First-principles data

monoclinic potassium heptafluoroniobate (P2_1/c) was studied in r²SCAN, where its E_form equals -3.38 eV/atom.
Within revPBE, NiPS3 (C2/m) (remark: it relaxed far from the starting structure) is found to have an E_form of -0.21 eV/atom.
Within r²SCAN, tetragonal CaMnSi (P4/nmm) is found to have an E_form of -0.52 eV/atom.
Within r²SCAN, tetragonal Ca5Zn2Sb (I4/mcm) is found to have an E_form of -0.50 eV/atom.
Within r²SCAN, cubic holmium pyrogermanate (Fd-3m) is found to have an E_form of -2.89 eV/atom.
A random substitutional alloy of La1.5In0.5O3 (Ia-3) was studied in r²SCAN, where its E_form equals -3.16 eV/atom.
tetragonal PbGaAlTe4 (P4/nbm) was studied in HSE, where its E_form equals -0.49 eV/atom.
Within HSE, monoclinic BaLaBS4 (C2/m) is found to have an E_form of -1.74 eV/atom.
Within r²SCAN, trigonal titanium(III) sulfide (P-31c) is found to have an E_form of -1.62 eV/atom.
tetragonal Ag4Y3SbO4S4 (I4mm) was studied in HSE (remark: doubtful: it includes the strain energy of another functional's geometry), where its E_form equals -1.73 eV/atom.
rhombohedral AgMnTe3 (R-3) was studied in r2SCAN+rVV10, where its E_form equals -0.18 eV/atom.
tetragonal ZrTiZn (I4mm) was studied in RPA@r2SCAN, where its E_form equals -0.16 eV/atom.
monoclinic Ba3Sn2MoO9 (C2/m) was studied in r2SCAN+U, where its E_form equals -2.56 eV/atom.
orthorhombic BaSeI (Immm) was studied in PET-MAD-S 1.6 (machine-learned potential), where its E_form equals -1.96 eV/atom.
Within r²SCAN, tetragonal Li2CaTiO4 (I-42m) is found to have an E_form of -2.93 eV/atom.
tetragonal V3Cu2 (I4/mmm) was studied in SevenNet-l3i5 (machine-learned potential) (remark: doubtful: it relaxed to a cell whose proportions differ from the given one's by over 8%), where its E_form equals 0.04 eV/atom.
tetragonal YZrRh2 (P4/mmm) was studied in r²SCAN, where its E_form equals -0.81 eV/atom.
Within PET-MAD-S 1.6 (machine-learned potential), monoclinic Mg2HfZrSb4 (P2/m) is found to have an E_form of -0.50 eV/atom.
rhombohedral Sc3Pd4Zn (R-3m) was studied in r²SCAN, where its E_form equals -0.84 eV/atom.
monoclinic VSnSSe3 (Cm) was studied in r2SCAN+D3(BJ), where its E_form equals -0.62 eV/atom.
Experiment gives Ta3N5 (Cmcm) a formation enthalpy of -849.8 kJ/mol, or -1.101 eV/atom (powder, high-temperature oxide melt drop solution calorimetry). anosovite-type tantalum(V) nitride was studied in PET-OMat-S (machine-learned potential), where its E_form equals -1.11 eV/atom.
Within PET-MAD-S 1.6 (machine-learned potential), rhombohedral TiHgSe2 (R3m) is found to have an E_form of -0.96 eV/atom.
trigonal CsAu3Se2 (P-3m1) was studied in r2SCAN+rVV10, where its E_form equals -0.48 eV/atom.
Within r²SCAN, monoclinic Y4GaPS2 (P2/m) is found to have an E_form of -1.78 eV/atom.